Crystal	Space group	System	Functional	Remark	Result	observed
AsBa4Cl2Sb	P2/m	-	HSE06	-	calculated least direct gap 1.38 eV; calculated band gap with spin-orbit coupling 1.30 eV; calculated least direct gap with spin-orbit coupling 1.30 eV	-
N2PaSbU	I4mm	-	r2SCAN	-	field gradient Vzz (Sb) -5.31 ×10²¹ V/m²; field gradient's asymmetry (Sb) 0.12; quadrupole coupling size (Sb) 69.8 MHz; highest NQR line (Sb) 20.9 MHz; field gradient Vzz (N) -0.58 ×10²¹ V/m²; field gradient's asymmetry (N) 0.38	-
N2OSi2	Cmc2_1	defect pair of a vacancy on the oxygen sublattice and a nitrogen antisite on the oxygen site	r2SCAN	at or just beyond a band edge in HSE06	transition level above valence band (-2/-3) 5.97 eV	-
Al2Cu4HfSr	P-6m2	-	r2SCAN	-	energy of formation -0.24 eV/atom	-
N4Sr4Zr	P-1	temp. 600 K	r2SCAN	-	frequency below which heat is carried (50%) 45 cm-1; frequency below which heat is carried (90%) 162 cm-1	-
MnO8Ta2Zn2	C2/c	-	r²SCAN+U	-	energy of formation -2.60 eV/atom	-
HfRuZn11	C2/m	-	r2SCAN	-	quadrupole coupling size (Ru) 32.8 MHz; highest NQR line (Ru) 9.65 MHz	-
La3MnCo8	R3m	-	r2SCAN	-	states at the Fermi level 0.77 per eV per atom	-
Cu2FeGa	P4/mmm	-	r2SCAN	-	field gradient Vzz (Ga) 5.06 ×10²¹ V/m²; field gradient's asymmetry (Ga) 0.00; quadrupole coupling size (Ga) 20.9 MHz; highest NQR line (Ga) 10.5 MHz	-
NaAgF2	P21/m	-1% uniaxial strain along [100]	PBEsol	doubtful	mean electronic relative permittivity 3.381; long-wavelength refractive index (mean over directions) 1.839	-
CuO	P42/mmc	-	vdW-DF3-opt2	-	lowest optical phonon at the zone centre (negative if imaginary) 171.9 cm⁻¹	-
La2N2Se2Ti	I4/mmm	-	revTPSS	doubtful: it includes the strain energy of another functional's geometry	energy of formation -1.86 eV/atom	-
Ag4GaInLi2	P4/mmm	-	PBEsol	-	lowest optical phonon at the zone centre (negative if imaginary) 49.35 cm⁻¹	-
BaGe4O9	P321	C on O's site, site 6g at 0.25 0.51 0.33, in the growth that favours it most	r²SCAN with HSE06 band edges	further charges may be stable; The perfect crystal gains by a distortion that a defect or a carrier set off in another calculation, so it is probably unstable at 0 K, and these numbers are for the undistorted form	formation energy with Fermi level in mid gap 3.84 eV	-
BiAmO3	C2/m	-	r2SCAN	-	mean Bader basin volume (Bi) 23.3 Å³; mean Bader basin volume (Am) 18.2 Å³; mean Bader basin volume (O) 14.4 Å³	-
orthorhombic BaO3Ti	-	-	PBEsol	-	lattice constant a 3.956 Å; lattice constant b 5.673 Å; lattice constant c 5.695 Å; density 6.058 g/cm³; mean distance to the nearest neighbour 2.068 Å	a = 3.99, b = 5.669, c = 5.682 Å (diffraction, on the paper's own axes); BaO3Ti (P4mm): density = 6.08 g/cm³
CuPt-ordered AlAs2Ga(10-11) surface	-	-	r²SCAN+rVV10	may be polar	surface energy 1.14 J/m2	-
LaNRu2Si2	I4/mmm	ε_[110] = -3%, uniaxial	PET-OMat-S (machine-learned potential)	-	lowest optical phonon at the zone centre (negative if imaginary) 78.09 cm⁻¹	-
MgHf2Ni9	P4/mmm	-	PBEsol	-	net moment 0.07 μB/atom	-
In2GaAlAs3P	Cm	-	PBEsol	-	lowest optical phonon at the zone centre (negative if imaginary) 48.52 cm⁻¹	-
CGaMnV	P-3m1	-	r2SCAN	-	volume 11.6 Å³/atom	-
CrMn4Ti3	P4/mmm	-	r2SCAN	-	wavelength (dip in reflectance) 560 nm; reflectance (dip in reflectance) 44 %	-
BrCs4HSe	I4mm	-	r²SCAN+rVV10	-	volume 40.4 Å³/atom	-
BeGaTi(11-20) surface	P6_3/mmc	-	r2SCAN	-	surface energy 2.18 J/m2	-